When Tl2CdCl4 (Pbam, No. 55) is calculated with hybrid DFT (HSE06), the theoretical minimum direct energy gap is 3.72 eV, the theoretical Eg^SOC is 3.54 eV and the theoretical lowest direct energy gap with spin–orbit effects is 3.54 eV.

When brenkite (Ca2(CO3)F2) is calculated with GW (G0W0@r²SCAN), the theoretical minimum direct energy gap is 9.39 eV, the quasi-particle pole strength at the valence band top is 0.81 and the Z_CBM is 0.84.

We ran hybrid DFT (HSE06) on BiO (R-3m, No. 166) and found that its theoretical minimum direct energy gap is 0.61 eV.

When Rb2MnP4O12 (P2_1/c, No. 14) is calculated with r²SCAN+U, the theoretical minimum direct energy gap is 4.56 eV.

We ran hybrid DFT (HSE06) on Cs2GeI2Br2 (I4/mmm, No. 139) and found that its theoretical minimum direct energy gap is 1.76 eV, its theoretical Eg^SOC is 1.67 eV and its theoretical lowest direct energy gap with spin–orbit effects is 1.67 eV.

When BiSnF7 (P2_1/c, No. 14) is calculated with DFT (r2SCAN), the theoretical minimum direct energy gap is 4.63 eV and the theoretical Eg^SOC is 4.20 eV.

We ran hybrid DFT (HSE06) on Hg3NpSe2Cl6 (C2/m, No. 12) and found that its theoretical minimum direct energy gap is 2.99 eV.

When orthorhombic Sr2Si is calculated with hybrid DFT (HSE06), the theoretical minimum direct energy gap is 0.81 eV and the theoretical Eg^SOC is 0.82 eV.

When Cu2FeAlSe4 (I-42m) is calculated with hybrid DFT (HSE06), the theoretical minimum direct energy gap is 1.25 eV and the theoretical Eg^SOC is 1.15 eV.

When Ba2Ca2Sb2Se (I4/mmm, No. 139) is calculated with hybrid DFT (HSE06), the theoretical minimum direct energy gap is 1.09 eV, the theoretical Eg^SOC is 0.88 eV and the theoretical lowest direct energy gap with spin–orbit effects is 0.88 eV.

When FrBr (Fm-3m, No. 225) is calculated with hybrid DFT (HSE06), the theoretical minimum direct energy gap is 5.10 eV, the theoretical Eg^SOC is 4.73 eV and the theoretical lowest direct energy gap with spin–orbit effects is 4.87 eV.

We ran hybrid DFT (HSE06) on C13H20Br2O5 (P1) and found that its theoretical minimum direct energy gap is 5.77 eV and its theoretical Eg^SOC is 5.72 eV.

We ran r²SCANh on Bi2Ti2O7 (P3_1, No. 144) and found that its theoretical minimum direct energy gap is 3.76 eV, its theoretical Eg^SOC is 3.60 eV, its mass density is 7.32 g/cm³ and its formation energy ΔEcp relative to the most competing phases is 24 meV per atom. Experiment gives Bi2Ti2O7 (Fd-3m) a band gap of 3.0 eV and a band gap of 2.9 eV (powder).

When Ba3Sr2Sn4O13 (P4/mmm, No. 123) is calculated with hybrid DFT (HSE06), the theoretical minimum direct energy gap is 3.24 eV and the theoretical Eg^SOC is 2.90 eV.

We ran hybrid DFT (HSE06) on C14H12Br2HgN2O4 (C2/c, No. 15) and found that its theoretical minimum direct energy gap is 4.39 eV, its theoretical Eg^SOC is 4.28 eV and its theoretical lowest direct energy gap with spin–orbit effects is 4.29 eV.

When NaCuHfSeS2 (Cmcm, No. 63) is calculated with hybrid DFT (HSE06), the theoretical minimum direct energy gap is 1.24 eV, the theoretical Eg^SOC is 1.22 eV and the theoretical lowest direct energy gap with spin–orbit effects is 1.22 eV.

When half-Heusler YPtSb is calculated with DFT (r2SCAN), the theoretical minimum direct energy gap is 0.44 eV. When YPtSb (F-43m) is measured, the band gap is 0.16 eV (high-temperature resistivity).

We ran r²SCAN+rVV10 on CsLiBr2 (P4/nmm, No. 129) and found that its theoretical minimum direct energy gap is 5.26 eV.

When Na6CoBr6Cl2 (R-3m, No. 166) is calculated with r²SCAN+U+rVV10, the theoretical minimum direct energy gap is 3.02 eV.

When C14H14Br2O2Se (P-1) is calculated with hybrid DFT (HSE06), the theoretical minimum direct energy gap is 2.96 eV and the theoretical Eg^SOC is 2.94 eV.

When Cd2BeBr6 (C2/c) is calculated with r²SCAN+rVV10, the theoretical minimum direct energy gap is 3.40 eV.

When Rb3Sr2NpS6 (C2/m, No. 12) is calculated with hybrid DFT (HSE06), the theoretical minimum direct energy gap is 2.02 eV.

When SrCa2US6 (R3) is calculated with hybrid DFT (HSE06), the theoretical minimum direct energy gap is 2.50 eV, the theoretical Eg^SOC is 2.22 eV and the theoretical lowest direct energy gap with spin–orbit effects is 2.26 eV.

We ran hybrid DFT (HSE06) on CoRh3O6 (R3, No. 146) and found that its theoretical minimum direct energy gap is 2.56 eV.